Formation energy: theory against experiment

### UB12 (Fm-3m)
| source | value | notes |
|---|---|---|
| DFT (PBE) | -0.273 eV/atom | calculated |
| PBEsol+SOC | -0.279 eV/atom | calculated |
| hybrid DFT (HSE06) | -0.287 eV/atom | calculated |
| DFT (r2SCAN) | -0.279 eV/atom | calculated |
| r2SCAN+D3(BJ) | -0.283 eV/atom | calculated |
| r2SCAN-L | -0.282 eV/atom | calculated |
| SevenNet-0 (machine-learned potential) | -0.296 eV/atom | calculated |
| DFT (PBEsol) | -0.268 eV/atom | calculated |
| expt. | -433.2 kJ/mol, or -0.3454 eV/atom | formation enthalpy, 298 K |

### cubic BaF2
| source | value | notes |
|---|---|---|
| MS2 | -3.897 eV/atom | calculated |
| hybrid DFT (HSE06) | -4.043 eV/atom | calculated |
| DFT (r2SCAN) | -4.183 eV/atom | calculated |
| B3LYP | -4.21 eV/atom | calculated |
| DFT (LDA) | -4.125 eV/atom | calculated |
| PBE0 | -4.068 eV/atom | calculated |
| DFT (PBE) | -3.88 eV/atom | calculated |
| DFT (PBEsol) | -3.908 eV/atom | calculated |
| expt. | -286.9 kcal/mol, or -4.147 eV/atom | formation enthalpy, single crystal, 298 K |

### 4H-SiC
| source | value | notes |
|---|---|---|
| DFT (PBEsol) | -0.273 eV/atom | calculated |
| HSEsol | -0.312 eV/atom | calculated |
| PBEsol+D3 | -0.267 eV/atom | calculated |
| DFT (LDA) | -0.28 eV/atom | calculated |
| SevenNet-l3i5+D3(BJ) (machine-learned potential) | -0.315 eV/atom | calculated |
| DFT (r2SCAN) | -0.299 eV/atom | calculated |
| DFT (PBE) | -0.272 eV/atom | calculated |
| PET-OMat-S+D3(BJ) (machine-learned potential) | -0.31 eV/atom | calculated |
| expt. | -66.6 kJ/mol, or -0.345 eV/atom | formation enthalpy, 4H |

### Rb2UO4 (I4/mmm)
| source | value | notes |
|---|---|---|
| hybrid DFT (HSE06) | -2.765 eV/atom | calculated |
| revTPSS | -2.606 eV/atom | calculated |
| DFT (PBEsol) | -2.656 eV/atom | calculated |
| DFT (PBE) | -2.631 eV/atom | calculated |
| SevenNet-0 (machine-learned potential) | -2.701 eV/atom | calculated |
| DFT (r2SCAN) | -2.842 eV/atom | calculated |
| r2SCAN+rVV10 | -2.872 eV/atom | calculated |
| r2SCAN+U | -2.81 eV/atom | calculated |
| expt. | -1922.7 kJ/mol, or -2.8468 eV/atom | formation enthalpy, 298.15 K, solution calorimetry |
| expt. | -1923 kJ/mol, or -2.847 eV/atom | formation enthalpy, 298.15 K, solution calorimetry |
| expt. | -452 kcal/mol, or -2.8001 eV/atom | formation enthalpy, 298 K, solution-reaction calorimetry |